Calculated properties

Compound  Symmetry  Theory  Result  experiment
clinokurchatovite CaMgB₂O₅  -  r²SCAN  nearest neighbours (B–O) 1.35 Å; nearest neighbours (Mg–O) 2.06 Å; nearest neighbours (Ca–O) 2.34 Å  -
Cs₈Fe₂O₇  P2₁/c  r2SCAN+U  calculated band gap 2.25 eV  -
theta-Al₂O₃  -  r²SCAN  calculated least direct gap 5.85 eV  Al2O3 (corundum (alpha), R-3c): optical gap = 8.8 eV (300 K, optical spectroscopy)
Sc2AuSi3  Fmmm  r²SCAN  interband ε2 (3 eV) 15; interband ε2 (5 eV) 9.3  -
CaSnS₃  Pnma  r²SCAN  energy above hull 62 meV/atom; cohesive energy 4.06 eV/atom; density 3.90 g/cm³; formation energy with spin-orbit coupling -1.214 eV/atom  -
RbKNaBi  P6₃mc  r2SCAN+rVV10  volume 40.7 Å³ per atom  -
Sr₂PtRuO₆  C2/m  r²SCAN  states at Fermi level with spin-orbit coupling 0.17 per eV per atom  -
Mo₃S₄Se₂  P3m1  r2SCAN+D3(BJ)  volume 19.2 Å³ per atom  -